We ran LDA (VWN) on ordered Hf0.5Ti0.25Zr0.25S2 (space group No. 10) and found that its calculated E_gap is 0.20 eV.
When delafossite ScCuO2 (space group No. 166) (+3% biaxial strain in the (10-10) plane) is calculated with HSE03, the calculated E_gap is 3.26 eV. In the lab, unstrained ScCuO2 (3-layer polytype, R-3m) shows an optical gap of 3.88 eV (powder, UV-vis absorption spectra).
We ran r2SCANh on LiLuMo2O8 (space group I-4m2) and found that its calculated E_gap is 4.66 eV. Experiment gives LiLuMo2O8 (scheelite-type, I41/a) a band gap of 3.58 eV.
We ran GW (G0W0 from PBE) on zinc-blende Si0.5Ge0.5 (-1.5% biaxial strain in the (001) plane) and found that its calculated E_gap is 0.84 eV. Measurements on Si0.5Ge0.5 (alloy, amorphous) find an optical gap of 1.45 eV (film, hydrogenated a-Si,Ge:H, about 50 at.% Ge, glow discharge, Tauc plot).
We ran hybrid DFT (HSE06) on ordered Cs0.5Na0.5I (space group No. 123) and found that its calculated E_gap is 4.06 eV.
We ran DD-r2SCANH with spin-orbit coupling on CuZn2GaS4 (space group No. 31) and found that its calculated E_gap is 3.04 eV.
When dirubidium sulfide (space group No. 62) is calculated with an optimally tuned hybrid with spin-orbit coupling, the calculated E_gap is 4.31 eV.
When ordered W0.5Mo0.5Se1.75Te0.25 (space group No. 6) (+0.75% biaxial strain in the (100) plane) is calculated with HSE06@PBE, the calculated E_gap is 1.27 eV.